Computed values

Q: What does DFT (LDA) give for In2Al2AsSb3 (space group P-4m2)?
A: The formation energy per atom is -0.15 eV per atom.

Q: What does DFT-r2SCAN give for Lu3Ru2Pd (space group P4/mmm)?
A: The formation energy per atom is -0.69 eV per atom.

Task: estimate the DFT-r2SCAN result for SrCa4O5 (space group R-3m).
Answer: formation energy per atom -3.15 eV per atom

Task: estimate the LAK result for GePb4C4Sn (space group I-4) (remark: doubtful: it includes the strain energy of another functional's geometry).
Answer: formation energy per atom 1.19 eV per atom

Task: estimate the DFT-HSE06 result for ScB4N5 (space group I-4m2).
Answer: formation energy per atom -0.94 eV per atom

Task: estimate the DFT-r2SCAN result for EuCo2Ga3 (space group Cmcm).
Answer: formation energy per atom -0.38 eV per atom

Q: What does r2SCAN+rVV10 give for MgHg4S5 (space group I-4m2)?
A: The formation energy per atom is -0.48 eV per atom.

Q: What does DFT-r2SCAN give for Ta4Ti2C3 (space group P31m)?
A: The formation energy per atom is -0.74 eV per atom.

Q: What does SCAN+rVV10 give for tungsten trioxide (WO3) (space group P6/mmm)?
A: The formation energy per atom is -1.95 eV per atom.
Measurements on WO3 (P21/c) find a formation enthalpy of -842.9 kJ/mol.

Task: estimate the DFT-r2SCAN result for Ni6Ir (space group C2/c).
Answer: formation energy per atom -0.01 eV per atom

Task: estimate the PET-MAD-S 1.6 (machine-learned potential) result for Sn3Ge5Se8 (space group Cm) (Cm order with 75% unlike pairs) (remark: doubtful: it includes the strain energy of another functional's geometry).
Answer: formation energy per atom -0.28 eV per atom

Task: estimate the r2SCAN+rVV10 result for LiPuBr3 (space group P21/m).
Answer: formation energy per atom -1.73 eV per atom

Q: What does r2SCAN+D3(BJ) give for CdSb2S4 (space group C2/m)?
A: The formation energy per atom is -0.51 eV per atom.

Q: What does DFT-r2SCAN give for RhGeTe (space group P21/c)?
A: The formation energy per atom is -0.52 eV per atom.

Task: estimate the DFT-r2SCAN result for Sc2InN3 (space group P4/nmm).
Answer: formation energy per atom -1.44 eV per atom

Q: What does rev-vdW-DF2 give for TiPtS2Te2 (space group P2/m)?
A: The formation energy per atom is -0.68 eV per atom.

Task: estimate the DFT-PBE result for pyrite-type manganese ditelluride (space group Pa-3).
Answer: formation energy per atom -0.11 eV per atom
In the lab, it shows a formation enthalpy of -125.6 kJ/mol, or -0.4339 eV/atom.

Q: What does r2SCAN+rVV10 give for Y2PdSb2 (space group P-4m2)?
A: The formation energy per atom is -1.26 eV per atom.

Task: estimate the r2SCAN+rVV10 result for MgUO2Cl4 (space group C2/m).
Answer: formation energy per atom -2.49 eV per atom

Q: What does r2SCAN+rVV10 give for K3NdTm2S6 (space group C2/m)?
A: The formation energy per atom is -2.18 eV per atom.

Task: estimate the MACE-MPA-0 (machine-learned potential) result for Sr2CdAl7 (space group P-4m2).
Answer: formation energy per atom -0.22 eV per atom

Task: estimate the DFT-r2SCAN result for BaCrN2 (space group Cmce).
Answer: formation energy per atom -0.97 eV per atom

Q: What does DFT-r2SCAN give for Cr6TcOs (space group Pm-3)?
A: The formation energy per atom is 0.23 eV per atom.

Q: What does DFT-r2SCAN give for SnGe3SeTe3 (space group R3m) (remark: doubtful: it includes the strain energy of another functional's geometry)?
A: The formation energy per atom is -0.08 eV per atom.